DFT results

Task: estimate the r2SCAN+rVV10 result for NiRhSr6 (space group No. 12).
Answer: log moment slope with log volume 3.63 and hydrostatic bulk modulus 16.9 GPa

Task: estimate the ωB97X result for AlAsGa3P2Sb (space group No. 1).
Answer: calculated band gap 5.24 eV

Q: What does r2SCAN with HSE06 band edges give for F on Se's site in Ga2SiSe (space group I-42d) (in the growth that favours it most)?
A: The formation energy with Fermi level at valence band top (charge +1) is 1.24 eV, the formation energy with Fermi level at valence band top (charge 0) is 2.38 eV and the formation energy with Fermi level at valence band top (charge -1) is 3.19 eV.

Task: estimate the r2SCAN + spin-orbit coupling result for BaCuLaS2Se (space group No. 63).
Answer: undoped carriers of each sign (900 K) 1.1e+16 per cm³

Q: What does r2SCAN give for CMnTi (space group No. 189)?
A: The quadrupole coupling size (Mn) is 39.0 MHz and the highest NQR line (Mn) is 11.7 MHz.

Task: estimate the r2SCAN+rVV10 result for hexagonal InN(11-20) covered by TiSi2(010) (Fddd) (remark: this method failed a lab check: work of separation).
Answer: work of separation 2.52 J/m²

Task: estimate the r2SCAN result for PaRu3 (space group Pm-3m).
Answer: interband ε2 (0.5 eV) 29, interband ε2 (0.75 eV) 75, interband ε2 (1 eV) 91, interband ε2 (1.25 eV) 69, interband ε2 (1.5 eV) 35 and interband ε2 (2 eV) 24

Task: estimate the r2SCAN result for the point defect P_O in rutile tin(IV) oxide (space group No. 136) (x_P = 6.25%).
Answer: lattice constant a 4.867 Å, lattice constant c 3.251 Å, mean distance from the doped site to its 3 nearest neighbours 2.376 Å and change in volume per atom 6.133 %

Task: estimate the r2SCAN+rVV10 result for Cs2LiPS4 (space group No. 70).
Answer: electrons per atom (filled shells, Cs 5p) 6.0, band centre from the valence band top (filled shells, Cs 5p) -7.80 eV, electrons per atom (filled shells, P 3p) 2.8, electrons per atom (filled shells, S 3p) 4.9 and band centre from the valence band top (filled shells, S 3p) -1.77 eV

Task: estimate the HSE06 result for GeHInSr (space group No. 156).
Answer: lattice constant a 4.438 Å, lattice constant c 5.155 Å, density 5.212 g/cm³ and mean distance to the nearest neighbour 2.283 Å

Task: estimate the vdW-DF-C09 result for epsilon-Ag3Sn (space group No. 59) ((100) in-plane biaxial strain of +2%) (remark: doubtful).
Answer: density of states within about 0.2 eV of the Fermi level 0.288 states/eV per atom

Task: estimate the r2SCAN+rVV10 with HSE06 band edges result for the point defect Se_i in Cd3HgSe4 (space group No. 215) (at the defect's most favorable μ limit).
Answer: formation energy with Fermi level in mid gap 1.51 eV

Q: What does r2SCAN give for Ga4Rh5Ti (space group No. 123)?
A: The elastic constant (C11) is 340 GPa, the elastic constant (C12) is 125 GPa, the elastic constant (C13) is 166 GPa, the elastic constant (C33) is 304 GPa, the elastic constant (C44) is 85.5 GPa and the elastic constant (C66) is 79.0 GPa.

Task: estimate the r2SCAN+rVV10 result for MoSe4Ti (space group No. 187).
Answer: lowest optical phonon at the zone centre (negative if imaginary) 22.85 cm⁻¹

Task: estimate the r2SCAN result for Ni14SbTi (space group No. 123).
Answer: states at Fermi level with spin-orbit coupling 1.13 per eV per atom

Q: What does evGW0 give for osmium diantimonide (space group No. 58) (geometry optimized with r2SCAN)?
A: The calculated least direct gap is 1.12 eV.

As measured, CaO11Ta4 (P6322) has a volume of 12.84 Å³/atom (diffraction).
Q: What does HSE06 give for CaO11Ta4 (space group No. 182)?
A: The volume is 12.8 Å³/atom.

Task: estimate the r2SCAN+rVV10 result for non-crystalline Si25.5Al9.4O65.1 (remark: a learned potential made the glass).
Answer: density 2.39 g/cm³

Task: estimate the r2SCAN result for BaP10Si7 (space group No. 1).
Answer: elastic constant (C44) 45.3 GPa, elastic constant (C55) 31.5 GPa, elastic constant (C66) 46.4 GPa, elastic constant (C14) -5.0 GPa, elastic constant (C15) -7.7 GPa and elastic constant (C16) -4.0 GPa

Task: estimate the r2SCAN result for H5Li4Rh (space group No. 139).
Answer: bulk modulus 50 GPa

Task: estimate the r2SCAN result for In5LaPt (space group No. 123).
Answer: width of hyperbolic range 0.00 eV and mean interband ε2 from 800 to 2500 nm 31

Task: estimate the r2SCAN result for Al9Co2Y (space group No. 191).
Answer: interband ε2 (0.5 eV) 39, interband ε2 (0.75 eV) 33, interband ε2 (1 eV) 29, interband ε2 (1.25 eV) 33, interband ε2 (1.5 eV) 45 and interband ε2 (2 eV) 31

Q: What does r2SCAN give for TiP-type hafnium monophosphide?
A: The phonon-limited resistivity at 300 K is 28.0 μΩ cm.

Task: estimate the HSE06 result for interstitial Nb in InNbO4 (space group C2/m).
Answer: transition level above valence band (+5/+4) 2.41 eV, transition level below conduction band (+5/+4) 2.65 eV, transition level above valence band (+4/+3) 2.74 eV, transition level below conduction band (+4/+3) 2.31 eV, transition level above valence band (+3/+2) 3.09 eV and transition level below conduction band (+3/+2) 1.96 eV

Q: What does r2SCAN give for the (010) face of triclinic zinc molybdenum oxide (terminated by half a layer of O, with ZnO (out of Zn2MoO2), Mo, O, half a layer of O and 2 O beneath, from the bulk band edges)?
A: The surface electron affinity is 3.95 eV.

Q: What does r2SCAN+rVV10 give for non-crystalline SiB0.833C1.583N0.75 (ρ = 3.048 g/cm³) (remark: a learned potential made the glass; this method failed its lab check; its conductivities tend to be low)?
A: The Allen-Feldman thermal conductivity (600 K) is 2.05 W/(m K).

Task: estimate the r2SCAN result for CuLaMg2S4 (space group No. 63) (remark: has imaginary modes).
Answer: electronic permittivity 6.56, refractive index 2.56, birefringence 0.151, reflectance below the gap 0.192, electronic polarisability 24.0 Å³ per formula unit and highest polar longitudinal frequency 377 cm-1

Task: estimate the r2SCAN result for AsB4N2P (space group No. 156) (at 3 gigapascals).
Answer: lattice constant a 2.929 Å, lattice constant c 9.829 Å, density 4.027 g/cm³, mean distance to the nearest neighbour 1.705 Å, shortest distance from As to its first shell of neighbours 1.909 Å and longest distance from As to its first shell of neighbours 2.053 Å

Q: What does r2SCAN+rVV10 give for the (110) face of InNb8 (space group No. 139) (6.9 Å thick film)?
A: The calculated band gap is 0.00 eV.

Task: estimate the r2SCAN+rVV10 result for Sr4GaP4 (space group P42/nmc).
Answer: reflectance (450 nm) 26 %, reflectance (550 nm) 25 %, reflectance (633 nm) 23 % and reflectance (650 nm) 22 %

Task: estimate the PBEsol result for MgTa2Ti (space group P4/mmm).
Answer: lowest optical phonon at the zone centre (negative if imaginary) 64.27 cm⁻¹

Q: What does HSE06 give for zinc zirconate (space group No. 62)?
A: The calculated band gap is 4.89 eV.